{"compound": "HgP2Sr2", "space_group": "Cmc2_1", "method": "r2SCAN+rVV10", "mean Bader charge on strontium atoms [e]": 1.43, "mean Bader charge on mercury atoms [e]": -0.13, "mean Bader charge on phosphorus atoms [e]": -1.37}
{"compound": "IrNaO6Rb2", "space_group": "Fm-3m", "method": "r2SCAN shifted to the HSE06 gap", "long-wavelength index of refraction": 2.61, "high-frequency dielectric constant ε∞": 6.83, "optical constant n at 589 nm": 3.50, "direct-transition absorption onset at α = 1 × 10⁴ cm⁻¹ [eV]": 1.67, "calculated absorption onset relative to the band gap [eV]": 0.33, "direct-transition absorption onset at α = 10 × 10⁴ cm⁻¹ [eV]": 2.28}
{"compound": "B2 MnPd", "space_group": "Pm-3m", "system": "+1.2% biaxial strain in the (001) plane", "experiment": "unstrained MnPd (Pm-3m): volume = 15.63 Å³/atom (diffraction)", "method": "HSE06", "remark": "not the ground state", "volume per atom [Å³ per atom]": 16}
{"compound": "Pb2Se5", "space_group": "P1", "system": "electrons", "method": "r2SCAN + spin-orbit coupling", "remark": "The undoped crystal's own electrons and holes change the coefficient by 10 μV/K or more up to 10¹⁸ per cm³ at 300 K, up to 10¹⁹ at 600 K and up to 10²⁰ at 900 K, and the second set's often at heavier doping and lower temperature too. Those values hang on the gap, and on giving electrons and holes the same relaxation time. r2SCAN usually makes a gap too narrow. HSE06 gives these bands a gap of 0.59 eV", "thermopower S with 1e+18 carriers/cm³ at 600 K [uV/K]": -172, "thermopower S with 1e+19 carriers/cm³ at 600 K [uV/K]": -291, "thermopower S with 1e+20 carriers/cm³ at 600 K [uV/K]": -232, "thermopower S with 1e+21 carriers/cm³ at 600 K [uV/K]": -58}
{"compound": "rock-salt BaS", "space_group": "Fm-3m", "system": "Sr on Ba's site", "method": "HSE06", "remark": "further charges may be stable", "ε(2+/0) − Ev [eV]": 0.06, "Ec − ε(2+/0) [eV]": 3.05}
{"compound": "Nb5Sb2Ti", "space_group": "P-4m2", "method": "r2SCAN", "unscreened plasma energy of the conduction electrons [eV]": 2.79, "minimum unscreened plasma energy over polarizations [eV]": 2.68, "lowest plasmon excitation energy [eV]": 19.92, "solar absorptance of an opaque sample [%]": 40, "daylight transmission at 10 nm thickness [%]": 16, "spectral width of the indefinite-permittivity range [eV]": 0.00}
{"compound": "HPtRhV2", "space_group": "P4/mmm", "method": "r2SCAN", "principal EFG component Vzz at the H site [×10²¹ V/m²]": -0.32, "hydrogen electric field gradient (EFG) asymmetry parameter": 0.00, "unsigned quadrupole coupling constant (QCC) of H [MHz]": 0.022, "highest nuclear quadrupole resonance frequency of hydrogen [MHz]": 0.016}
{"compound": "Bi2Ti(010) surface", "space_group": "Fddd", "system": "terminated by half a layer of Ti2Bi2, with Bi beneath", "method": "r2SCAN", "work function [eV]": 4.0}
{"compound": "Se3Y8", "space_group": "R-3m", "method": "PBEsol", "ΔHf [eV per atom]": -0.9}
{"compound": "CaO3Si-walstromite", "experiment": "formation enthalpy = -1634 kJ/mol (wollastonite, 298 K, derived from calorimetric measurements)", "method": "AM05", "remark": "doubtful: it includes the strain energy of another functional's geometry", "ΔHf [eV per atom]": -3.0}
{"compound": "B2Ir3La", "space_group": "P6/mmm", "method": "r2SCAN", "interband contribution to ε2 at 0.5 eV": 27, "interband contribution to ε2 at 0.75 eV": 32, "interband contribution to ε2 at 1 eV": 19, "interband contribution to ε2 at 1.25 eV": 17, "interband contribution to ε2 at 1.5 eV": 19, "interband contribution to ε2 at 2 eV": 24}
{"compound": "Na3Al3W2O12", "space_group": "Ia-3d", "method": "r2SCAN", "modulus of elasticity in shear [GPa]": 72, "elastic modulus (E) [GPa]": 179}
{"compound": "1T-PdSe2", "space_group": "P-3m1", "experiment": "PdSe2 (Pbca): volume = 21.20 Å³/atom (diffraction)", "method": "HSE06+D3(BJ)", "volume per atom [Å³ per atom]": 19}
{"compound": "GaGePtSc", "space_group": "Amm2", "method": "r2SCAN", "density of states at the Fermi level with spin-orbit coupling [per eV per atom]": 0.40}
{"compound": "CuLaOSe", "space_group": "P4/nmm", "system": "Zr atom occupying a La lattice site, growth conditions giving the lowest defect formation energy", "method": "r2SCAN with HSE06 band edges", "remark": "further charges may be stable", "E_form (EF at midgap) [eV]": 1.48}
{"compound": "HgMgS2", "space_group": "Pna2_1", "method": "r2SCAN", "remark": "signs depend on the cell's orientation", "piezoelectric constant e15 [C/m²]": -0.29, "piezoelectric constant e24 [C/m²]": -0.26, "piezoelectric constant e31 [C/m²]": -0.32, "piezoelectric constant e32 [C/m²]": -0.31, "piezoelectric constant e33 [C/m²]": 0.50}
{"compound": "amorphous O66.67Ti33.33", "system": "Cl interstitial, avg. over sites", "method": "HSE06", "remark": "this method missed its lab check; a learned potential made the glass; only 1 of 6 sites gave a value", "vertical defect level above Ev, charge state +1 to 0 [eV]": 4.06, "EC − Et, vertical transition +1 → 0 [eV]": 0.16}
{"compound": "AlNiPtZr", "space_group": "F-43m", "method": "r2SCAN", "lightness (L*)": 73, "CIE a*": -3, "color parameter b*": 5, "C*": 6}
{"compound": "Na3AgPu2S6", "space_group": "C2/m", "method": "r2SCAN", "total magnetic moment per atom [Bohr magnetons per atom]": 0.7}
{"compound": "telluronevskite (Bi3Se2Te)", "space_group": "P-3m1", "method": "r2SCAN+rVV10", "plasma frequency [eV]": 0.40, "vF,rms [×10⁵ m/s]": 3.01, "ωp,min [eV]": 0.09, "plasma frequency along the direction where it is highest [eV]": 0.49, "ρλ along the most favorable axis [×10⁻¹⁶ Ω m²]": 704}
{"compound": "Zn5Al2S8", "space_group": "I-4m2", "method": "HSE06", "calculated smallest direct gap [eV]": 3.55}
{"compound": "BaNiO3", "space_group": "Pm-3m", "method": "r2SCAN", "DOS near EF (about ±0.4 eV) [states/eV per atom]": 0.908, "highest Gamma-point phonon wavenumber of the calculated cell [1/cm]": 390.0, "highest spin moment of any atom [μ_B]": 1.064}
{"compound": "Ag2GeS4Sr(011) surface", "space_group": "I222", "method": "r2SCAN", "γ_surf [J m-2]": 0.5}
{"compound": "YIr2Al10", "space_group": "Cmcm", "method": "r2SCAN", "principal EFG component Vzz at the Y site [×10²¹ V/m²]": 2.44, "yttrium electric field gradient (EFG) asymmetry parameter": 0.66}